Simulation summary

DFT-r2SCAN run on strontium zinc tungstate in P2_1/c finished: atomic volume = 12.5 Å3/atom [experiment: volume 12.52 Å³/atom (diffraction)]
DFT-r2SCAN run on Pd2PtSi in Fmmm finished: optical absorption per unit volume of a small spherical particle in water between 400 and 700 nm = 14 μm²/μm³, optical absorption per unit volume of a small spherical particle in water between 700 and 1350 nm = 4.0 μm²/μm³